DFT results

Crystal; Space group; observed; Functional; Result
CsKTl2Pb2; P4mm; -; a learned potential, quasi-harmonic to first order, on a structure that the potential relaxed and DFT didn't; "mean linear thermal expansion at 300 K by a learned potential 28.2 10⁻⁶/K; mean Grüneisen parameter at 300 K by a learned potential 1.29; thermal pressure coefficient at 300 K by a learned potential 1.42 MPa/K; thermal expansion along a at 300 K by a learned potential 30.0 10⁻⁶/K; thermal expansion along b at 300 K by a learned potential 30.0 10⁻⁶/K; thermal expansion along c at 300 K by a learned potential 24.6 10⁻⁶/K"
L12 NaPb3; -; -; PET-OMAD, quasi-harmonic to first order (on a structure that the potential relaxed and DFT didn't); "mean linear thermal expansion at 300 K by a learned potential 31.7 10⁻⁶/K; mean Grüneisen parameter at 300 K by a learned potential 2.20; thermal expansion along a at 300 K by a learned potential 31.7 10⁻⁶/K; thermal expansion along b at 300 K by a learned potential 31.7 10⁻⁶/K; thermal expansion along c at 300 K by a learned potential 31.7 10⁻⁶/K"
Dy2NiAs2; R-3m; -; PET-OMat, quasi-harmonic to first order (on a structure that the potential relaxed and DFT didn't); "mean linear thermal expansion at 300 K by a learned potential 10.5 10⁻⁶/K; mean linear thermal expansion from 300 to 1000 K by a learned potential 10.8 10⁻⁶/K; mean Grüneisen parameter at 300 K by a learned potential 1.50; thermal expansion along a at 300 K by a learned potential 14.3 10⁻⁶/K; thermal expansion along b at 300 K by a learned potential 14.3 10⁻⁶/K; thermal expansion along c at 300 K by a learned potential 2.9 10⁻⁶/K"
MgTcSi; P4/nmm; -; a learned potential, quasi-harmonic to first order, on a structure that the potential relaxed and DFT didn't; "mean linear thermal expansion at 300 K by a learned potential 8.3 10⁻⁶/K; mean linear thermal expansion from 300 to 1000 K by a learned potential 9.1 10⁻⁶/K; mean Grüneisen parameter at 300 K by a learned potential 1.30; thermal pressure coefficient at 300 K by a learned potential 2.87 MPa/K; thermal expansion along a at 300 K by a learned potential 6.0 10⁻⁶/K; thermal expansion along b at 300 K by a learned potential 6.0 10⁻⁶/K"
CrReO4F2; P1; -; PET-OMat, quasi-harmonic to first order (on a structure that the potential relaxed and DFT didn't); "mean linear thermal expansion at 300 K by a learned potential 13.9 10⁻⁶/K; mean linear thermal expansion from 300 to 1000 K by a learned potential 15.5 10⁻⁶/K; mean Grüneisen parameter at 300 K by a learned potential 0.67"
LiPd3H4; Pm-3m; -; PET-OMAD, quasi-harmonic to first order, on a structure that the potential relaxed and DFT didn't; "mean linear thermal expansion at 300 K by a learned potential 13.8 10⁻⁶/K; mean linear thermal expansion from 300 to 1000 K by a learned potential 17.3 10⁻⁶/K; mean Grüneisen parameter at 300 K by a learned potential 1.90; thermal pressure coefficient at 300 K by a learned potential 6.49 MPa/K; thermal expansion along a at 300 K by a learned potential 13.8 10⁻⁶/K; thermal expansion along b at 300 K by a learned potential 13.8 10⁻⁶/K"
Ba2ZnBi2; Ibam; -; PET-OMAD, quasi-harmonic to first order (on a structure that the potential relaxed and DFT didn't); "mean linear thermal expansion at 300 K by a learned potential 20.5 10⁻⁶/K; thermal expansion along a at 300 K by a learned potential 18.8 10⁻⁶/K; thermal expansion along b at 300 K by a learned potential 21.8 10⁻⁶/K; thermal expansion along c at 300 K by a learned potential 20.8 10⁻⁶/K"
TiP2S7; Fdd2; -; a learned potential, quasi-harmonic to first order, on a structure that the potential relaxed and DFT didn't; "mean linear thermal expansion at 300 K by a learned potential 16.8 10⁻⁶/K; mean Grüneisen parameter at 300 K by a learned potential 0.42; thermal pressure coefficient at 300 K by a learned potential 0.59 MPa/K; thermal expansion along a at 300 K by a learned potential 30.1 10⁻⁶/K; thermal expansion along b at 300 K by a learned potential 1.5 10⁻⁶/K; thermal expansion along c at 300 K by a learned potential 18.9 10⁻⁶/K"
Mg2Pt2In; P4/mbm; -; PET-OMAD, quasi-harmonic to first order (on a structure that the potential relaxed and DFT didn't); "mean linear thermal expansion at 300 K by a learned potential 13.9 10⁻⁶/K; thermal expansion along a at 300 K by a learned potential -0.7 10⁻⁶/K; thermal expansion along b at 300 K by a learned potential -0.7 10⁻⁶/K; thermal expansion along c at 300 K by a learned potential 43.3 10⁻⁶/K"
LaCo5P3; Cmcm; -; a learned potential, quasi-harmonic to first order, on a structure that the potential relaxed and DFT didn't; "mean linear thermal expansion at 300 K by a learned potential 9.0 10⁻⁶/K; mean linear thermal expansion from 300 to 1000 K by a learned potential 9.9 10⁻⁶/K; mean Grüneisen parameter at 300 K by a learned potential 1.76; thermal pressure coefficient at 300 K by a learned potential 4.86 MPa/K; thermal expansion along a at 300 K by a learned potential 9.6 10⁻⁶/K; thermal expansion along b at 300 K by a learned potential 9.9 10⁻⁶/K"
MgCoNi2B2; P6222; -; a learned potential, quasi-harmonic to first order, on a structure that the potential relaxed and DFT didn't; "mean linear thermal expansion at 300 K by a learned potential 9.8 10⁻⁶/K; mean linear thermal expansion from 300 to 1000 K by a learned potential 11.4 10⁻⁶/K; mean Grüneisen parameter at 300 K by a learned potential 1.68; thermal pressure coefficient at 300 K by a learned potential 5.63 MPa/K; thermal expansion along a at 300 K by a learned potential 10.9 10⁻⁶/K; thermal expansion along b at 300 K by a learned potential 10.9 10⁻⁶/K"
behierite (TaBO4); -; -; PET-OMAD, quasi-harmonic to first order (on a structure that the potential relaxed and DFT didn't); "mean linear thermal expansion at 300 K by a learned potential 3.2 10⁻⁶/K; mean linear thermal expansion from 300 to 1000 K by a learned potential 4.8 10⁻⁶/K; mean Grüneisen parameter at 300 K by a learned potential 0.90; thermal expansion along a at 300 K by a learned potential 3.3 10⁻⁶/K; thermal expansion along b at 300 K by a learned potential 3.3 10⁻⁶/K; thermal expansion along c at 300 K by a learned potential 2.8 10⁻⁶/K"
aragonite-type NdBO3; -; -; a learned potential, quasi-harmonic to first order, on a structure that the potential relaxed and DFT didn't; "mean linear thermal expansion at 300 K by a learned potential 11.4 10⁻⁶/K; mean Grüneisen parameter at 300 K by a learned potential 1.70; thermal pressure coefficient at 300 K by a learned potential 4.05 MPa/K; thermal expansion along a at 300 K by a learned potential 9.1 10⁻⁶/K; thermal expansion along b at 300 K by a learned potential 6.9 10⁻⁶/K; thermal expansion along c at 300 K by a learned potential 18.2 10⁻⁶/K"
AuGa; Pnma; -; PET-OMAD, quasi-harmonic to first order (on a structure that the potential relaxed and DFT didn't); "mean linear thermal expansion at 300 K by a learned potential 19.9 10⁻⁶/K; thermal expansion along a at 300 K by a learned potential 21.2 10⁻⁶/K; thermal expansion along b at 300 K by a learned potential 21.7 10⁻⁶/K; thermal expansion along c at 300 K by a learned potential 16.9 10⁻⁶/K"
layered LiCoO2; R-3m; linear thermal expansion coefficient = 13 10⁻⁶/K (polycrystal, 95% dense, 323 to 673 K, dilatometry); a learned potential, quasi-harmonic to first order, on a structure that the potential relaxed and DFT didn't; "mean linear thermal expansion at 300 K by a learned potential 11.2 10⁻⁶/K; mean Grüneisen parameter at 300 K by a learned potential 1.40; thermal pressure coefficient at 300 K by a learned potential 5.09 MPa/K; thermal expansion along a at 300 K by a learned potential 8.0 10⁻⁶/K; thermal expansion along b at 300 K by a learned potential 8.0 10⁻⁶/K; thermal expansion along c at 300 K by a learned potential 17.6 10⁻⁶/K"
TiRuB; P-62m; -; PET-OMAD, quasi-harmonic to first order (on a structure that the potential relaxed and DFT didn't); "mean linear thermal expansion at 300 K by a learned potential 8.5 10⁻⁶/K; mean linear thermal expansion from 300 to 1000 K by a learned potential 9.7 10⁻⁶/K; mean Grüneisen parameter at 300 K by a learned potential 1.94; thermal expansion along a at 300 K by a learned potential 6.5 10⁻⁶/K; thermal expansion along b at 300 K by a learned potential 6.5 10⁻⁶/K; thermal expansion along c at 300 K by a learned potential 12.4 10⁻⁶/K"
AgCd; Pnma; "AgCd (Pm-3m): linear thermal expansion coefficient = 20 10⁻⁶/K (293 K); AgCd (cubic, Pm-3m): linear thermal expansion coefficient = 20 10⁻⁶/K (298 K)"; PET-OMAD, quasi-harmonic to first order (on a structure that the potential relaxed and DFT didn't); "mean linear thermal expansion at 300 K by a learned potential 6.0 10⁻⁶/K; thermal expansion along a at 300 K by a learned potential -17.1 10⁻⁶/K; thermal expansion along b at 300 K by a learned potential 12.0 10⁻⁶/K; thermal expansion along c at 300 K by a learned potential 23.2 10⁻⁶/K"
CaCd3Ge4P8; P-4; -; a learned potential, quasi-harmonic to first order, on a structure that the potential relaxed and DFT didn't; "mean linear thermal expansion at 300 K by a learned potential 2.5 10⁻⁶/K; mean linear thermal expansion from 300 to 1000 K by a learned potential 3.3 10⁻⁶/K; mean Grüneisen parameter at 300 K by a learned potential 0.33; thermal pressure coefficient at 300 K by a learned potential 0.54 MPa/K; thermal expansion along a at 300 K by a learned potential 9.3 10⁻⁶/K; thermal expansion along b at 300 K by a learned potential 9.3 10⁻⁶/K"
Nb2BN; Cmcm; -; PET-OMAD, quasi-harmonic to first order (on a structure that the potential relaxed and DFT didn't); "mean linear thermal expansion at 300 K by a learned potential 5.7 10⁻⁶/K; mean linear thermal expansion from 300 to 1000 K by a learned potential 6.6 10⁻⁶/K; thermal expansion along a at 300 K by a learned potential 9.9 10⁻⁶/K; thermal expansion along b at 300 K by a learned potential -0.5 10⁻⁶/K; thermal expansion along c at 300 K by a learned potential 7.6 10⁻⁶/K"
BaPt4Sn12; Im-3; -; a learned potential, quasi-harmonic to first order, on a structure that the potential relaxed and DFT didn't; "mean linear thermal expansion at 300 K by a learned potential 9.8 10⁻⁶/K; mean linear thermal expansion from 300 to 1000 K by a learned potential 10.0 10⁻⁶/K; mean Grüneisen parameter at 300 K by a learned potential 1.57; thermal pressure coefficient at 300 K by a learned potential 2.58 MPa/K; thermal expansion along a at 300 K by a learned potential 9.8 10⁻⁶/K; thermal expansion along b at 300 K by a learned potential 9.8 10⁻⁶/K"
Ba2Mg17; R-3m; -; a learned potential, quasi-harmonic to first order, on a structure that the potential relaxed and DFT didn't; "mean linear thermal expansion at 300 K by a learned potential 20.2 10⁻⁶/K; mean Grüneisen parameter at 300 K by a learned potential 1.30; thermal pressure coefficient at 300 K by a learned potential 1.93 MPa/K; thermal expansion along a at 300 K by a learned potential 19.1 10⁻⁶/K; thermal expansion along b at 300 K by a learned potential 19.1 10⁻⁶/K; thermal expansion along c at 300 K by a learned potential 22.5 10⁻⁶/K"
AlIrTa2O8; Imm2; -; a learned potential, quasi-harmonic to first order, on a structure that the potential relaxed and DFT didn't; "mean linear thermal expansion at 300 K by a learned potential 3.5 10⁻⁶/K; mean linear thermal expansion from 300 to 1000 K by a learned potential 4.8 10⁻⁶/K; mean Grüneisen parameter at 300 K by a learned potential 0.94; thermal pressure coefficient at 300 K by a learned potential 2.58 MPa/K; thermal expansion along a at 300 K by a learned potential 2.6 10⁻⁶/K; thermal expansion along b at 300 K by a learned potential 0.9 10⁻⁶/K"
YRu2Si2; I4/mmm; -; a learned potential, quasi-harmonic to first order, on a structure that the potential relaxed and DFT didn't; "mean linear thermal expansion at 300 K by a learned potential 6.8 10⁻⁶/K; mean linear thermal expansion from 300 to 1000 K by a learned potential 7.4 10⁻⁶/K; mean Grüneisen parameter at 300 K by a learned potential 1.47; thermal pressure coefficient at 300 K by a learned potential 3.26 MPa/K; thermal expansion along a at 300 K by a learned potential 5.1 10⁻⁶/K; thermal expansion along b at 300 K by a learned potential 5.1 10⁻⁶/K"
Pd3HgTlSe2; R-3m; -; PET-OMAD, quasi-harmonic to first order (on a structure that the potential relaxed and DFT didn't); "mean linear thermal expansion at 300 K by a learned potential 19.6 10⁻⁶/K; thermal expansion along a at 300 K by a learned potential 11.9 10⁻⁶/K; thermal expansion along b at 300 K by a learned potential 11.9 10⁻⁶/K; thermal expansion along c at 300 K by a learned potential 35.1 10⁻⁶/K"